r²SCAN run on Pt2PdSi [Cmcm, no. 63] finished: shear modulus = 41 GPa, Young's modulus = 116 GPa
BLYP run on (010) RhNiCu2 surface [C2/m, no. 12], thickness t = 5.1 Å finished: magnetic moment = 0.26 μB/atom
r2SCAN+U run on Fe3V(PO4)6 [R3, no. 146] finished: density = 2.95 g/cm³
an estimate of Ce³⁺'s light (r2SCAN+U ΔSCF and a learned potential's force constants) run on Sr2Mg(BO3)2 [C2/m, no. 12] finished: estimated Stokes shift of Ce³⁺ = 0.70 eV, estimated width of each of Ce³⁺'s two emission bands at 300 K = 335 meV
r²SCAN run on FeTeS [Pmn21, no. 31], 300 K finished: frequency below which heat is carried in 100 nm grains (50%) = 99 cm-1, frequency below which heat is carried in 100 nm grains (90%) = 221 cm-1
r²SCAN run on TaNbFe [I4mm, no. 107] finished: electrons per atom (filled shells, Ta 5d) = 4.0, band centre from the Fermi level (filled shells, Ta 5d) = -2.46 eV, electrons per atom (filled shells, Nb 4d) = 4.3, band centre from the Fermi level (filled shells, Nb 4d) = -2.40 eV, electrons per atom (filled shells, Fe 3d) = 6.8, band centre from the Fermi level (filled shells, Fe 3d) = -2.32 eV
r²SCAN run on YCoIn4 [Pmma, no. 51] finished: states at the Fermi level per eV per atom of its element (Y 4d) = 0.32, states at the Fermi level per eV per atom of its element (Co 3d) = 0.42, states at the Fermi level per eV per atom of its element (In 5s) = 0.025, states at the Fermi level per eV per atom of its element (In 5p) = 0.093
r²SCAN run on RbNaZn2P2 [P-3m1, no. 164] finished: bulk modulus = 43 GPa
HSE run on Pd2AlCu [Pmmm, no. 47], m/n superlattice, m = 3, n = 3 finished: volume = 13.8 Å³/atom
PBEsol+D3 run on cotunnite-type CaF2 finished: computed widest gap near the Fermi level = 7.449 eV, computed gap between filled and empty levels = 7.449 eV [lab value: CaF2 (fluorite, Fm-3m): band gap 12.0 eV]
GGA-PBEsol run on BaInSi2Ge [Imm2, no. 44] finished: density of states within about 0.2 eV of the Fermi level = 0.407 states/eV per atom, Drude plasma energy (mean over directions) = 4.454 eV, resistivity times mean free path, ρλ (mean over directions) = 17.73 10⁻¹⁶ Ω m²
r²SCAN run on Hf2ON2 [P1, no. 1] finished: energy above hull = 2 meV/atom, cohesive energy = 7.49 eV/atom, density = 10.49 g/cm³, formation energy with spin-orbit coupling = -2.461 eV/atom
r2SCAN+rVV10 run on YCoGaTe5 [P-1, no. 2] finished: volume = 29.7 Å³/atom
r²SCAN run on Zr6FeAs2 [P-62m, no. 189] finished: log moment slope with log volume = 2.97, hydrostatic bulk modulus = 119 GPa
DD-RSH-CAM run on BeZnSn2As4 [I-4, no. 82], Al on the Be site (AlBe) finished: transition level above valence band (+1/0) = 1.22 eV, transition level below conduction band (+1/0) = 0.00 eV
HSE run on Y3As2Bi [P-3m1, no. 164], P-3m1 ordered phase, 17% dissimilar pairs finished: computed band gap = 0.00 eV
r2SCAN+U run on Sr3NiInO6 [P21/c] finished: mean Bader basin volume (Sr) = 15.9 Å³, mean Bader basin volume (Ni) = 7.6 Å³, mean Bader basin volume (In) = 13.0 Å³, mean Bader basin volume (O) = 13.5 Å³
r²SCAN run on LiNbRuSn [F-43m, no. 216] finished: formation energy = -0.43 eV/atom
PET-MAD-S 1.6 (machine-learned potential) run on CsAgSe [P4/nmm, no. 129] finished: formation energy = -0.79 eV/atom
HISS run on LaNbO4 [I41/a, no. 88], biaxially strained by -0.8% in the (001) plane finished: computed band gap = 6.78 eV [lab value: unstrained LaNbO4 (monoclinic fergusonite, C2/c): band gap 4.35 eV (powder, UV-vis diffuse reflectance)]
r²SCAN run on La5NbN6 [C2/m, no. 12] finished: bulk modulus = 145 GPa
rVV10 run on Pd3Pb [Pm-3m, no. 221] finished: formation energy = -0.26 eV/atom [lab value: formation enthalpy -118 kJ/mol (by direct synthesis calorimetry)]
r²SCAN run on MgCo6As4 [P-6m2, no. 187] (remark: doubtful: it includes the strain energy of another functional's geometry) finished: formation energy = -0.17 eV/atom
r²SCAN run on YSc5 [Cm, no. 8] finished: volume = 26.4 Å³/atom